Simulation summary

Rh₄Fe₂Ti₂LiGe₃ (P3̄m1), double counting: fixed, bands: pbesol, kelvin: 600 by PBEsol+DMFT at 600 K with a fixed double counting, paramagnetic -> paramagnetic DMFT band gap 0.0 eV, effective mass enhancement from dynamical mean-field theory 1.30, DMFT-calculated electronic heat capacity coefficient per f.u. 16.3 mJ/(mol K²), maximum persistent local magnetic moment along one axis in the paramagnetic state (DMFT) 0.32 Bohr magnetons, largest instantaneous local magnetic moment along one axis from DMFT 1.71 Bohr magnetons
MnP-type VAs, double counting: fixed, bands: pbesol, kelvin: 600 by PBEsol+DMFT at 600 K with a fixed double counting, paramagnetic -> paramagnetic DMFT band gap 0.0 eV, effective mass enhancement from dynamical mean-field theory 1.36, DMFT-calculated electronic heat capacity coefficient per f.u. 2.4 mJ/(mol K²), maximum persistent local magnetic moment along one axis in the paramagnetic state (DMFT) 0.25 Bohr magnetons, largest instantaneous local magnetic moment along one axis from DMFT 1.91 Bohr magnetons [measured: VAs (Pnma): band gap 0 eV (metallic, no gap)]
AuPd₂Ni₂ (P4/mmm) by PBEsol+DMFT at 600 K with a fixed double counting, paramagnetic -> paramagnetic DMFT band gap 0.0 eV, largest instantaneous local magnetic moment along one axis from DMFT 1.07 Bohr magnetons, maximum persistent local magnetic moment along one axis in the paramagnetic state (DMFT) 0.70 Bohr magnetons
Cu₆Ca₅O₁₂ (P2/c), double counting: fixed, bands: pbesol, kelvin: 600 by PBEsol+DMFT at 600 K with a fixed double counting, paramagnetic -> paramagnetic DMFT band gap 0.0 eV, maximum persistent local magnetic moment along one axis in the paramagnetic state (DMFT) 0.75 Bohr magnetons, largest instantaneous local magnetic moment along one axis from DMFT 0.894 Bohr magnetons
V₅Ge₂B (I4/mcm) by r2SCAN+DMFT at 600 K with a fixed double counting, paramagnetic -> paramagnetic DMFT band gap 0.0 eV, effective mass enhancement from dynamical mean-field theory 1.22, DMFT-calculated electronic heat capacity coefficient per f.u. 13.9 mJ/(mol K²), largest instantaneous local magnetic moment along one axis from DMFT 1.82 Bohr magnetons, maximum persistent local magnetic moment along one axis in the paramagnetic state (DMFT) 0.17 Bohr magnetons
Y5Ni2Bi (I4/mcm) by PBEsol+DMFT at 600 K with a fixed double counting, paramagnetic -> paramagnetic DMFT band gap 0.0 eV, effective mass enhancement from dynamical mean-field theory 1.04, DMFT-calculated electronic heat capacity coefficient per f.u. 19.0 mJ/(mol K²), largest instantaneous local magnetic moment along one axis from DMFT 1.02 Bohr magnetons, maximum persistent local magnetic moment along one axis in the paramagnetic state (DMFT) 0.04 Bohr magnetons
Mn₃Cr₂ (I4/mmm), double counting: fixed, bands: r2scan, kelvin: 600 by r2SCAN+DMFT at 600 K with a fixed double counting, paramagnetic -> paramagnetic DMFT band gap 0.0 eV, maximum persistent local magnetic moment along one axis in the paramagnetic state (DMFT) 1.21 Bohr magnetons, largest instantaneous local magnetic moment along one axis from DMFT 2.36 Bohr magnetons
SnTi₃ (Pm3̄m) by r2SCAN+DMFT at 600 K with a fixed double counting, paramagnetic -> paramagnetic DMFT band gap 0.0 eV, effective mass enhancement from dynamical mean-field theory 1.29, DMFT-calculated electronic heat capacity coefficient per f.u. 11.7 mJ/(mol K²), largest instantaneous local magnetic moment along one axis from DMFT 1.65 Bohr magnetons, maximum persistent local magnetic moment along one axis in the paramagnetic state (DMFT) 0.29 Bohr magnetons
Fe₂CrV₃ (P4/mmm), double counting: fixed, bands: pbesol, kelvin: 600 by PBEsol+DMFT at 600 K with a fixed double counting, paramagnetic -> paramagnetic DMFT band gap 0.0 eV, effective mass enhancement from dynamical mean-field theory 1.77, DMFT-calculated electronic heat capacity coefficient per f.u. 34.1 mJ/(mol K²), maximum persistent local magnetic moment along one axis in the paramagnetic state (DMFT) 0.67 Bohr magnetons, largest instantaneous local magnetic moment along one axis from DMFT 1.96 Bohr magnetons
TiV2C (P4/nmm), double counting: fixed, bands: r2scan, kelvin: 600 by r2SCAN+DMFT at 600 K with a fixed double counting, paramagnetic -> paramagnetic DMFT band gap 0.0 eV, effective mass enhancement from dynamical mean-field theory 1.23, DMFT-calculated electronic heat capacity coefficient per f.u. 10.4 mJ/(mol K²), maximum persistent local magnetic moment along one axis in the paramagnetic state (DMFT) 0.28 Bohr magnetons, largest instantaneous local magnetic moment along one axis from DMFT 1.86 Bohr magnetons
K3LiMgTi4Te9 (P3m1), double counting: fixed, kelvin: 600 by PBEsol+DMFT at 600 K with a fixed double counting, paramagnetic -> paramagnetic DMFT band gap 0.0 eV, effective mass enhancement from dynamical mean-field theory 2.00, DMFT-calculated electronic heat capacity coefficient per f.u. 125.1 mJ/(mol K²), maximum persistent local magnetic moment along one axis in the paramagnetic state (DMFT) 0.85 Bohr magnetons, largest instantaneous local magnetic moment along one axis from DMFT 1.68 Bohr magnetons
NbNaTe₂ (R3̄m), double counting: fixed, bands: pbesol, kelvin: 600 by PBEsol+DMFT at 600 K with a fixed double counting, paramagnetic -> paramagnetic DMFT band gap 0.0 eV, effective mass enhancement from dynamical mean-field theory 1.50, DMFT-calculated electronic heat capacity coefficient per f.u. 6.3 mJ/(mol K²), maximum persistent local magnetic moment along one axis in the paramagnetic state (DMFT) 0.70 Bohr magnetons, largest instantaneous local magnetic moment along one axis from DMFT 1.98 Bohr magnetons
Zr3NbC4 (R-3m) by r2SCAN+DMFT at 600 K with a fixed double counting, paramagnetic -> paramagnetic DMFT band gap 0.0 eV, effective mass enhancement from dynamical mean-field theory 1.02, largest instantaneous local magnetic moment along one axis from DMFT 1.64 Bohr magnetons, maximum persistent local magnetic moment along one axis in the paramagnetic state (DMFT) 0.08 Bohr magnetons
Sn₃MoNb₁₂ (Pmmm) by r2SCAN+DMFT at 600 K with a fixed double counting, paramagnetic -> paramagnetic DMFT band gap 0.0 eV, effective mass enhancement from dynamical mean-field theory 1.09, DMFT-calculated electronic heat capacity coefficient per f.u. 32.8 mJ/(mol K²), largest instantaneous local magnetic moment along one axis from DMFT 1.76 Bohr magnetons, maximum persistent local magnetic moment along one axis in the paramagnetic state (DMFT) 0.12 Bohr magnetons
CoFe (Fd3̄m) by r2SCAN+DMFT at 600 K with a fixed double counting, paramagnetic -> paramagnetic DMFT band gap 0.0 eV, largest instantaneous local magnetic moment along one axis from DMFT 2.43 Bohr magnetons, maximum persistent local magnetic moment along one axis in the paramagnetic state (DMFT) 1.95 Bohr magnetons [measured: CoFe (phase not stated): band gap 0 eV (metallic, no gap)]
MoNbSrKO₆ (Fddd), double counting: following, bands: r2scan, kelvin: 600 by r2SCAN+DMFT at 600 K, paramagnetic -> paramagnetic DMFT band gap 0.0 eV, maximum persistent local magnetic moment along one axis in the paramagnetic state (DMFT) 0.82 Bohr magnetons, largest instantaneous local magnetic moment along one axis from DMFT 1.82 Bohr magnetons
orthorhombic Co₂Si, double counting: fixed, bands: r2scan, kelvin: 600 by r2SCAN+DMFT at 600 K with a fixed double counting, paramagnetic -> paramagnetic DMFT band gap 0.0 eV, maximum persistent local magnetic moment along one axis in the paramagnetic state (DMFT) 0.24 Bohr magnetons, largest instantaneous local magnetic moment along one axis from DMFT 1.37 Bohr magnetons [measured: Co2Si (Pnma): band gap 0 eV (metallic, no gap)]
MnMo₂B₂ (P4/mbm) by r2SCAN+DMFT at 600 K with a fixed double counting, paramagnetic -> paramagnetic DMFT band gap 0.0 eV, largest instantaneous local magnetic moment along one axis from DMFT 2.51 Bohr magnetons, maximum persistent local magnetic moment along one axis in the paramagnetic state (DMFT) 1.84 Bohr magnetons
Fe5Ga2Si (I4/mmm) by PBEsol+DMFT at 600 K with a fixed double counting, paramagnetic -> paramagnetic DMFT band gap 0.0 eV, effective mass enhancement from dynamical mean-field theory 4.00, DMFT-calculated electronic heat capacity coefficient per f.u. 132.4 mJ/(mol K²), largest instantaneous local magnetic moment along one axis from DMFT 2.26 Bohr magnetons, local magnetic moment at long times in dynamical mean-field theory 1.61 Bohr magnetons
Fe₄Nb₇Ge₂ (C2/m), double counting: fixed, bands: r2scan, kelvin: 600 by r2SCAN+DMFT at 600 K with a fixed double counting, paramagnetic -> paramagnetic DMFT band gap 0.0 eV
La2Co3NiB4 (C222), double counting: fixed, bands: pbesol, kelvin: 600 by PBEsol+DMFT at 600 K with a fixed double counting, paramagnetic -> paramagnetic DMFT band gap 0.0 eV, effective mass enhancement from dynamical mean-field theory 1.14, DMFT-calculated electronic heat capacity coefficient per f.u. 10.6 mJ/(mol K²), maximum persistent local magnetic moment along one axis in the paramagnetic state (DMFT) 0.07 Bohr magnetons, largest instantaneous local magnetic moment along one axis from DMFT 1.42 Bohr magnetons
Co5Ni3 (Pn-3m), double counting: fixed, bands: pbesol, kelvin: 600 by PBEsol+DMFT at 600 K with a fixed double counting, paramagnetic -> paramagnetic DMFT band gap 0.0 eV, effective mass enhancement from dynamical mean-field theory 4.09, DMFT-calculated electronic heat capacity coefficient per f.u. 433.5 mJ/(mol K²), maximum persistent local magnetic moment along one axis in the paramagnetic state (DMFT) 1.34 Bohr magnetons, largest instantaneous local magnetic moment along one axis from DMFT 1.78 Bohr magnetons